{"compound": "β-titanium tribromide", "system": "pressure: 2 GPa", "method": "rVV10", "remark": "doubtful: the k-mesh, or the interpolation on it, may be too coarse", "DOS near EF (about ±0.2 eV) [states/eV per atom]": 0.862, "spin polarization near the Fermi level [%]": 44.84, "largest single-site spin moment (m_max) [Bohr magnetons]": 0.122}
{"compound": "Ru2Pt3", "space_group": "R-3m", "system": "+1.6% isotropic strain within the (0001) plane", "method": "DFT-HSE06", "DOS near EF (about ±0.2 eV) [states/eV per atom]": 0.845, "E_strain [meV per atom]": 13.04, "mean biaxial stress (tension positive) [GPa]": 8.898}
{"compound": "LuVF6", "space_group": "Fm-3m", "method": "v2-sregTM", "remark": "doubtful: the average over energy may be far from the value at the Fermi level itself, and can even change the other way", "DOS near EF (about ±0.2 eV) [states/eV per atom]": 0.928}
{"compound": "Cu2Sb-type MnAlGe", "space_group": "P4/nmm", "system": "-2.25% biaxial strain in the (001) plane", "measured": "unstrained MnAlGe (P4/nmm): ordered moment 1.4 μB (powder, for Mn, neutron diffraction)", "method": "optB88-vdW", "DOS near EF (about ±0.2 eV) [states/eV per atom]": 0.516, "spin polarization near the Fermi level [%]": -34.82, "largest single-site spin moment (m_max) [Bohr magnetons]": 1.821}
{"compound": "CaNiSn", "space_group": "P4/nmm", "method": "DFT (LDA)", "DOS near EF (about ±0.2 eV) [states/eV per atom]": 0.701}
{"compound": "La2Ag2O5", "space_group": "C2/m", "system": "-1.5% isotropic strain within the (100) plane", "method": "r2SCAN+D4", "DOS near EF (about ±0.2 eV) [states/eV per atom]": 0.268, "mean biaxial stress (tension positive) [GPa]": -3.310}
{"compound": "Nb2Pt3", "space_group": "I4/mmm", "method": "DFT-HSE06", "DOS near EF (about ±0.2 eV) [states/eV per atom]": 0.673}
{"compound": "Ti2Ta5Nb", "space_group": "I4/mmm", "method": "optB88-vdW", "DOS near EF (about ±0.2 eV) [states/eV per atom]": 1.682}
{"compound": "In3Te4", "space_group": "R-3m", "system": "-3% uniaxial strain along [0001]", "method": "vdW-DF", "DOS near EF (about ±0.2 eV) [states/eV per atom]": 0.216}
{"compound": "Cu2RhCo4Ni", "space_group": "P4/mmm", "method": "DFT-PBEsol", "DOS near EF (about ±0.2 eV) [states/eV per atom]": 1.319, "spin polarization near the Fermi level [%]": -69.56, "largest single-site spin moment (m_max) [Bohr magnetons]": 1.693, "orbital magnetic moment μL of the most magnetic species [Bohr magnetons]": 0.099, "modulus of rigidity (Hill average) [GPa]": 88.88, "VRH-averaged elastic modulus E [GPa]": 234.7}
{"compound": "ordered SrNiSi2.5Ge0.5", "space_group": "Amm2", "system": "pressure: 4 GPa", "method": "r2SCAN+rVV10", "DOS near EF (about ±0.2 eV) [states/eV per atom]": 0.279}
{"compound": "MnNiN2", "space_group": "I-42d", "method": "DFT-PBEsol", "DOS near EF (about ±0.2 eV) [states/eV per atom]": 0.703}
{"compound": "Nb8Pt", "space_group": "Fmmm", "method": "DFT-r2SCAN", "DOS near EF (about ±0.2 eV) [states/eV per atom]": 0.768, "modulus of rigidity (Hill average) [GPa]": 65.89, "VRH-averaged elastic modulus E [GPa]": 177.4, "polycrystalline Poisson's ratio ν (Hill average)": 0.347, "aggregate compressional wave velocity VP [km s⁻¹]": 5.338, "polycrystalline transverse sound velocity [km s⁻¹]": 2.586}
{"compound": "V6AlSb", "space_group": "Pm-3", "method": "DFT-HSE06", "DOS near EF (about ±0.2 eV) [states/eV per atom]": 1.210}
{"compound": "Fe2Rh5Pt", "space_group": "I4/mmm", "method": "DFT-PBEsol", "DOS near EF (about ±0.2 eV) [states/eV per atom]": 0.986, "spin polarization near the Fermi level [%]": 26.00, "largest single-site spin moment (m_max) [Bohr magnetons]": 2.973}
{"compound": "Nb5V2", "space_group": "I4/mmm", "system": "-2.4% isotropic strain within the (001) plane", "method": "DFT-r2SCAN", "remark": "doubtful: the average over energy may be far from the value at the Fermi level itself, and can even change the other way", "DOS near EF (about ±0.2 eV) [states/eV per atom]": 1.426}
{"compound": "Ti2S", "space_group": "P63/mmc", "method": "mBEEF", "DOS near EF (about ±0.2 eV) [states/eV per atom]": 0.733}
{"compound": "ZrHfMoN3", "space_group": "I4mm", "method": "DFT-r2SCAN", "DOS near EF (about ±0.2 eV) [states/eV per atom]": 0.451}
{"compound": "Ni2Cu3", "space_group": "Immm", "system": "+1% biaxial strain in the (100) plane", "method": "AM05", "DOS near EF (about ±0.2 eV) [states/eV per atom]": 0.989, "largest single-site spin moment (m_max) [Bohr magnetons]": 0.113}
{"compound": "niobium tetrafluoride (NbF4)", "space_group": "I4/mmm", "system": "under uniaxial strain of +2% in the [100] direction, other dimensions fixed", "method": "r2SCAN+rVV10", "DOS near EF (about ±0.2 eV) [states/eV per atom]": 0.384, "E_strain [meV per atom]": 4.556, "tension-positive uniaxial stress [GPa]": 5.619}
{"compound": "BaTaAs2", "space_group": "P63/mmc", "method": "DFT-HSE06", "DOS near EF (about ±0.2 eV) [states/eV per atom]": 0.440}
{"compound": "BeSiB", "space_group": "F-43m", "system": "with the lattice vectors of BeAlB", "method": "DFT-HSE06", "DOS near EF (about ±0.2 eV) [states/eV per atom]": 0.317, "mean Fermi speed [10⁵ m/s]": 10.96}
{"compound": "Ca2MgRh3", "system": "slab cut parallel to the (10-10) plane, thickness ≈ 10 Å, indices referred to the ordered cell, Ba substituted for the outermost Ca", "method": "DFT-HSE06", "DOS near EF (about ±0.2 eV) [states/eV per atom]": 0.482}
{"compound": "CuGePSe", "space_group": "R3m", "system": "with the lattice vectors of CuGePS", "method": "DFT (LDA)", "DOS near EF (about ±0.2 eV) [states/eV per atom]": 0.160, "mean Fermi speed [10⁵ m/s]": 4.414}